First-principles data

G0W0@r2SCAN gives triclinic MnCrRh₂O₆ (P1) (start: r²SCAN) a splitting of the conduction edge between the spins by G0W0 from r2SCAN of 0.00 eV and a splitting of the valence edge between the spins by G0W0 from r2SCAN of 0.00 eV. PBEsol+SOC gives cubic Ca₃SiN (Pm3̄m) (fixed Ca₃GeN cell) a density of states within about 0.2 eV of the Fermi level of 0.761 states/eV per atom. r2SCAN gives Na3CoC3O3 (P-62m) a density of 2.31 g/cm³, an energy above competing phases of 401 meV/atom and a cohesive energy of 4.68 eV/atom. HSE06 gives Sn3O4 (P21/c) a theoretical least direct gap of 2.82 eV, a theoretical band gap with spin-orbit coupling of 2.76 eV, a density of 5.91 g/cm³ and an energy above competing phases of 14 meV/atom. As measured, Sn3O4 (P21/c) has a band gap of 2.46 eV (powder, nanostructure, UV-vis diffuse reflectance). PBE+SOC predicts that hcp Ag (P6₃/mmc) (relaxed from hcp) has a density of states within about 0.2 eV of the Fermi level of 0.278 states/eV per atom and a mean Fermi velocity of 13.39 10⁵ m/s. PET-MAD-S 1.6 (machine-learned potential) predicts that trigonal ScAl₂N₃ (P3̄m1) has a volume of 9.2 Å³/atom. r2SCAN+U predicts that Sr3Cr10O16 (P21/m) (remark: the magnetic order is undecided) has a largest atomic moment of 3.69 μB. perturbation theory (r2SCAN) predicts that demicheleite-(Cl) (BiSCl) (temperature: 300, bands: hse06, carriers: electrons, doping: 19) has an electronic permittivity, as AMSET was given it of 6.6. PBE gives tetragonal ordered Mg₀.₂₅Cd₀.₅Zn₀.₂₅Se (I4̄) (-2.4% biaxial strain parallel to (001)) a hole mass (harmonic mean over directions) of 0.265 m_e, an energy relative to the unstrained cell of 5.622 meV/atom and a mean in-plane stress, positive in tension of -1.300 GPa. r2SCAN+rVV10 predicts that KBiP2Se6 (Pc) has a volume of 26.5 Å³/atom. In the lab, KBiP2Se6 (P21) shows a volume of 27.13 Å³/atom (diffraction). r2SCAN+rVV10 gives orthorhombic MgInBr₃ (Cmcm) a volume of 28.1 Å³/atom. As measured, MgInBr3 (Pnma) has a volume of 28.69 Å³/atom (diffraction). HSE06@PBE predicts that triclinic PdPtTe₄O₁₀ (P1̄) has a theoretical band gap of 1.93 eV. WC gives cubic Au (Im3̄m) a density of states within about 0.4 eV of the Fermi level of 0.278 states/eV per atom. SevenNet-0 (machine-learned potential) predicts that tetragonal HfZrCAs (P4/mmm) has a lowest optical phonon at the zone centre (negative if imaginary) of -156.9 cm⁻¹. PBE predicts that SrPt2Hg2 (I4/mmm) has a net moment of 0.00 μB/atom. r2SCAN+rVV10 gives monoclinic MnOF₂·2H₂O (C2/m) a density of 3.01 g/cm³ and a cohesive energy of 3.92 eV/atom.